First-principles data

Ti$_{3}$Ta$_{3}$Al$_{2}$ (R32) by PBEsol (remark: without LO-TO splitting) => top optical phonon 307 cm⁻¹
hafnium tetrachloride (P2/c) by r2SCAN+rVV10 (remark: without LO-TO splitting) => top optical phonon 391 cm⁻¹
WHfN$_{2}$ (P-6m2) by PBEsol (remark: without LO-TO splitting) => top optical phonon 601 cm⁻¹
TiMoGe$_{2}$ (P4mm) by PET-MAD-S 1.6 (machine-learned potential) (remark: without LO-TO splitting) => top optical phonon 341 cm⁻¹
B1 zirconium monocarbide, at 6 GPa by MACE-MPA-0 (machine-learned potential) (remark: without LO-TO splitting) => top optical phonon 378 cm⁻¹ [experiment: ZrC (Fm-3m) at ambient pressure: zone-centre TO phonon 13 THz, or 434 cm⁻¹ (zone-centre optical mode, TO and LO not distinguished)]
cubic cadmium(II) fluoride, at 3 GPa by PBEsol (remark: without LO-TO splitting) => top optical phonon 318 cm⁻¹ [experiment: CdF2 (Fm-3m) at ambient pressure: highest zone-centre phonon 315 cm⁻¹ (300 K, Raman scattering)]
MoB (Cmcm), on the lattice of NbB by PBEsol (remark: without LO-TO splitting) => top optical phonon 604 cm⁻¹
Ni$_{3}$Pb (Pm-3m) by PBEsol (remark: without LO-TO splitting) => top optical phonon 232 cm⁻¹
Ga$_{2}$AlSbAs$_{2}$ (I-4m2) by PET-OMat-S (machine-learned potential) (remark: without LO-TO splitting) => top optical phonon 346 cm⁻¹
CrB-type calcium monosilicide, +0.8% biaxial strain in the (001) plane by PET-OMAD-S (machine-learned potential) (remark: without LO-TO splitting) => top optical phonon 382 cm⁻¹ [experiment: CaSi (Cmcm): highest zone-centre phonon 355.9 cm⁻¹ (film, micro-Raman at room temperature)]
CaBr$_{2}$O$_{4}$ (Fddd) by r2SCAN (remark: without LO-TO splitting) => top optical phonon 718 cm⁻¹
ScAlN$_{2}$ (P-4m2), -0.8% biaxial strain in the (001) plane by PBEsol (remark: without LO-TO splitting) => top optical phonon 666 cm⁻¹
lonsdaleite germanium, started as lonsdaleite by PBEsol (remark: without LO-TO splitting) => top optical phonon 285 cm⁻¹ [experiment: highest zone-centre phonon 299 cm⁻¹ (4-layer polytype, powder, Raman)]
cadmium telluride (P6$_{4}$22) by r2SCAN+rVV10 (remark: without LO-TO splitting) => top optical phonon 167 cm⁻¹ [experiment: CdTe (F-43m): highest zone-centre phonon 141 cm⁻¹ (Raman scattering)]
wurtzite AlN (P63mc) by PBE (remark: without LO-TO splitting) => top optical phonon 706 cm⁻¹ [experiment: AlN (F-43m): highest zone-centre phonon 646 cm⁻¹ (film, infrared spectroscopic ellipsometry)]
vanadium(V) oxide (P4/n) by r2SCAN+rVV10 (remark: without LO-TO splitting) => top optical phonon 1019 cm⁻¹ [experiment: V2O5 (Pmmn): highest zone-centre phonon 992 cm⁻¹ (Raman spectroscopy)]